DFT results

Task: estimate the LDA (VWN) result for CsTiICl<sub>2</sub> (P4/mmm) ([100] axis strained uniaxially by -1.5%).
Answer: electronic density of states near the Fermi level (within about 0.2 eV) 0.835 states/eV per atom, spin polarization P close to the Fermi level 99.01 % and largest on-site spin moment 1.522 μB

Q: What does PBE give for B2 ScAl?
A: The electronic density of states near the Fermi level (within about 0.2 eV) is 0.416 states/eV per atom, the ⟨v<sub>F</sub>⟩ is 4.567 10⁵ m/s, the Drude plasma energy ħω_p averaged over directions is 3.511 eV and the direction-averaged ρλ is 19.84 10⁻¹⁶ Ω m².

Q: What does PBEsol give for Lu (P63/mmc)?
A: The electronic density of states near the Fermi level (within about 0.2 eV) is 1.638 states/eV per atom, the ⟨v<sub>F</sub>⟩ is 3.048 10⁵ m/s, the Voigt–Reuss–Hill shear modulus is 35.40 GPa, the Young's modulus E in the Hill approximation is 86.02 GPa, the elastic stiffness coefficient c<sub>11</sub> is 99.35 GPa and the elastic stiffness coefficient c<sub>12</sub> is 30.09 GPa.
In the lab, it shows a shear modulus of 27.1 GPa (hcp, 300 K), a Young's modulus of 68.6 GPa (CRC handbook value), a C11 of 86.23 GPa (single crystal, ultrasonic) and a C12 of 32 GPa (single crystal, ultrasonic).

Task: estimate the AM05 result for B2 RuAl (Pm-3m).
Answer: electronic density of states near the Fermi level (within about 0.2 eV) 0.775 states/eV per atom and ⟨v<sub>F</sub>⟩ 5.656 10⁵ m/s

Task: estimate the PBE+D3 result for fluorite-type AuGa<sub>2</sub> (pressurized to 5 GPa).
Answer: electronic density of states near the Fermi level (within about 0.2 eV) 0.280 states/eV per atom and ⟨v<sub>F</sub>⟩ 11.51 10⁵ m/s

Task: estimate the r2SCAN result for B2 YMg.
Answer: electronic density of states near the Fermi level (within about 0.2 eV) 1.120 states/eV per atom, ⟨v<sub>F</sub>⟩ 3.435 10⁵ m/s, Voigt–Reuss–Hill shear modulus 27.16 GPa, Young's modulus E in the Hill approximation 67.53 GPa, elastic stiffness coefficient c<sub>11</sub> 60.46 GPa and elastic stiffness coefficient c<sub>12</sub> 35.52 GPa
In experiments on it, the shear modulus is 26.8 GPa (Voigt average from measured stiffnesses), the C11 is 53.3 GPa and the C12 is 36.4 GPa.

Q: What does PBE give for NiCu<sub>3</sub> (Pmmm)?
A: The electronic density of states near the Fermi level (within about 0.2 eV) is 0.508 states/eV per atom and the ⟨v<sub>F</sub>⟩ is 4.803 10⁵ m/s.

Task: estimate the rev-vdW-DF2 result for NbSiC<sub>2</sub> (P3m1) (remark: doubtful: the average over energy may be far from the value at the Fermi level itself, and can even change the other way).
Answer: electronic density of states near the Fermi level (within about 0.2 eV) 0.406 states/eV per atom

Q: What does LDA give for a (001) slab of FeSb<sub>2</sub> (Pnnm) (6.2 Å thin film) (remark: doubtful)?
A: The electronic density of states near the Fermi level (within about 0.2 eV) is 0.959 states/eV per atom.

Task: estimate the PBE result for NbMoCN (P3m1) ((0001) in-plane biaxial strain of +1.2%).
Answer: electronic density of states near the Fermi level (within about 0.2 eV) 0.356 states/eV per atom, energy relative to the unstrained structure 5.809 meV per atom and direction-averaged in-plane stress σ<sub>ip</sub> (positive for tension) 7.019 GPa

Task: estimate the AM05 result for purple plague (AuAl2) (Fm-3m) (+1% biaxial strain in the (001) plane).
Answer: electronic density of states near the Fermi level (within about 0.2 eV) 0.299 states/eV per atom, ⟨v<sub>F</sub>⟩ 10.96 10⁵ m/s, energy relative to the unstrained structure 1.413 meV per atom and direction-averaged in-plane stress σ<sub>ip</sub> (positive for tension) 1.301 GPa

Task: estimate the LDA result for ordered W<sub>0.5</sub>Mo<sub>0.5</sub> (P4/nmm).
Answer: electronic density of states near the Fermi level (within about 0.2 eV) 0.538 states/eV per atom

Task: estimate the r2SCAN result for AlB2-type TiB<sub>2</sub> (P6/mmm) (+2% biaxial (0001) strain at constant perpendicular cell length).
Answer: electronic density of states near the Fermi level (within about 0.2 eV) 0.130 states/eV per atom, Drude plasma energy ħω_p averaged over directions 3.406 eV, intraband plasma frequency ω<sub>p</sub> (E ∥ ab) 3.487 eV, Drude plasma frequency for light polarized along c 3.237 eV, direction-averaged ρλ 25.40 10⁻¹⁶ Ω m² and basal-plane ρλ 24.11 10⁻¹⁶ Ω m²

Q: What does PBEsol give for a (110) slab of Fe<sub>4</sub>Ni (I4/m) (4.4 Å thin film)?
A: The electronic density of states near the Fermi level (within about 0.2 eV) is 1.249 states/eV per atom, the spin polarization P close to the Fermi level is -69.66 % and the largest on-site spin moment is 2.865 μB.

Task: estimate the PBE result for sudburyite (PdSb).
Answer: electronic density of states near the Fermi level (within about 0.2 eV) 0.476 states/eV per atom and ⟨v<sub>F</sub>⟩ 7.596 10⁵ m/s

Q: What does PBEsol give for Hg2PbSe2Te (Immm)?
A: The electronic density of states near the Fermi level (within about 0.2 eV) is 0.328 states/eV per atom.

Q: What does PBEsol give for body-centered cubic Nb?
A: The electronic density of states near the Fermi level (within about 0.2 eV) is 1.492 states/eV per atom and the ⟨v<sub>F</sub>⟩ is 5.706 10⁵ m/s.

Q: What does LDA give for C15 CaPd2 (Fd-3m)?
A: The electronic density of states near the Fermi level (within about 0.2 eV) is 0.580 states/eV per atom.

Task: estimate the WC result for TiVCN (P3m1).
Answer: electronic density of states near the Fermi level (within about 0.2 eV) 0.778 states/eV per atom, ⟨v<sub>F</sub>⟩ 2.174 10⁵ m/s, spin polarization P close to the Fermi level 13.96 % and largest on-site spin moment 0.369 μB

Task: estimate the PBE result for PdNi (R-3m) ([11-20] axis strained uniaxially by -0.5%).
Answer: electronic density of states near the Fermi level (within about 0.2 eV) 1.626 states/eV per atom, ⟨v<sub>F</sub>⟩ 2.799 10⁵ m/s, spin polarization P close to the Fermi level -77.64 %, largest on-site spin moment 0.802 μB, energy relative to the unstrained structure 0.223 meV per atom and longitudinal stress in uniaxial tension (+) or compression (−) -0.957 GPa

Q: What does WC give for β-Sn (I41/amd)?
A: The electronic density of states near the Fermi level (within about 0.2 eV) is 0.476 states/eV per atom, the ⟨v<sub>F</sub>⟩ is 12.94 10⁵ m/s, the Drude plasma energy ħω_p averaged over directions is 9.084 eV, the intraband plasma frequency ω<sub>p</sub> (E ∥ ab) is 9.364 eV, the Drude plasma frequency for light polarized along c is 8.496 eV and the direction-averaged ρλ is 8.372 10⁻¹⁶ Ω m².

Q: What does vdW-DF-C09 give for TiN (Fm-3m) (on the lattice of TiC)?
A: The electronic density of states near the Fermi level (within about 0.2 eV) is 0.444 states/eV per atom and the ⟨v<sub>F</sub>⟩ is 6.802 10⁵ m/s.

Q: What does r2SCAN give for face-centered cubic Al ([110] axis strained uniaxially by +0.5%)?
A: The electronic density of states near the Fermi level (within about 0.2 eV) is 0.350 states/eV per atom, the ⟨v<sub>F</sub>⟩ is 15.41 10⁵ m/s, the Drude plasma energy ħω_p averaged over directions is 12.37 eV, the direction-averaged ρλ is 5.309 10⁻¹⁶ Ω m², the energy relative to the unstrained structure is 0.273 meV per atom and the longitudinal stress in uniaxial tension (+) or compression (−) is 0.833 GPa.
Experimentally, unstrained Al (Fm-3m) has a plasma energy of 12.5 eV (Drude fit to optical data) and a product of resistivity and mean free path of 7.6 10⁻¹⁶ Ω m² (single crystal, by Fuchs' model, residual resistivity against thickness).

Task: estimate the WC result for HfTaCN (P3m1).
Answer: electronic density of states near the Fermi level (within about 0.2 eV) 0.197 states/eV per atom and ⟨v<sub>F</sub>⟩ 4.994 10⁵ m/s